Calculated properties

r2SCAN gives orthorhombic CuSrBaO₃ [Imm2] a Cu–O nearest-neighbor distance of 1.91 Å, a Sr–O nearest-neighbor distance of 2.56 Å and a Ba–O nearest-neighbor distance of 2.62 Å.
MS1 predicts that rhombohedral Cd₃MgTe₄ [R3m] has a calculated VBM–CBM gap of 1.24 eV.
r2SCAN predicts that tetragonal RhFeCoS₄ [P4₁22] has a normalized volume derivative of the magnetic moment, (V/M)(dM/dV) of 0.91 and a B of 86.2 GPa.
LDA gives tetragonal NaK₅O₂Po [P4/mmm] a conduction-band effective mass of 0.31 m_0.
r2SCAN predicts that orthorhombic Hf₄BN₂ [Cmcm] has an interband part of Im ε(ω) at a photon energy of 0.5 eV of 44, an interband part of Im ε(ω) at a photon energy of 0.75 eV of 29, an interband part of Im ε(ω) at a photon energy of 1 eV of 31, an interband part of Im ε(ω) at a photon energy of 1.25 eV of 28, an interband part of Im ε(ω) at a photon energy of 1.5 eV of 24 and an interband part of Im ε(ω) at a photon energy of 2 eV of 16.
r²SCAN+U gives CsCoAcF6 [Imma] a magnitude of e²qQ/h at the Co site of 80.5 MHz, a Co NQR frequency ν_NQR (highest line) of 15.5 MHz, an electric field gradient (EFG) Vzz at actinium nuclei of 22.2 ×10²¹ V/m² and a quadrupole asymmetry parameter for actinium of 0.92.
r²SCAN+rVV10 predicts that monoclinic C₁₀H₈Cl₂N₂S₂Sn [C2/c] has an incompressibility of 11 GPa.
r²SCANh gives rhombohedral bismuth indate (BiInO₃) [R3c] an ε(0) of 26.5. Experimentally, BiInO3 (Pnma) has a static permittivity of 45 (film, impedance analyser).
r2SCAN gives triclinic RhMgLa₂O₆ [P1̄] a Rh magnetic moment of 0.51 μ_B.
r²SCAN and r²SCAN+rVV10 predicts that CaBr2·6H2O [P321] (remark: signs depend on the cell's orientation) has an electronic contribution to the electro-optic coefficient r41 of 0.00 pm/V and an electronic contribution to the electro-optic coefficient r11 of -0.14 pm/V.
HSE06 gives tetragonal InBa₂O₃Br [P4/nmm] (-2% biaxial strain in the (001) plane) a calculated VBM–CBM gap of 3.36 eV.
r²SCAN shifted to the HSE06 gap + spin-orbit coupling predicts that cubic AuAsF₆ [F4̄3m] has a refractive index extrapolated to infinite wavelength of 1.54, an optical permittivity ε_opt of 2.37, a n(589 nm) of 1.56, a direct absorption edge (α = 1 μm⁻¹) of 3.20 eV, a calculated absorption onset relative to the band gap of 0.66 eV and a direct absorption edge (α = 10 μm⁻¹) of 4.49 eV.
r2SCAN predicts that monoclinic Ga₂Cu₄Y₃ [C2/m] has a hyperbolic spectral bandwidth Δ(ħω) of 0.00 eV and an average interband ε₂ between 800 and 2500 nm of 45.
TM gives CrB-type nickel monoboride an E_form of -0.32 eV atom⁻¹. In the lab, it shows a formation enthalpy of -46 kJ/mol (quoted from thermochemical reference data).
HSE06 predicts that orthorhombic Ta₃O₇F(010) surface [Cmmm] (terminated by O over Ta, from the bulk band edges) has a surface ionization potential of 7.01 eV.
r²SCAN+U gives monoclinic MnAg₂F₅ [C2/c] an energy offset ΔE to the next same-spin valence band of 0.00 eV.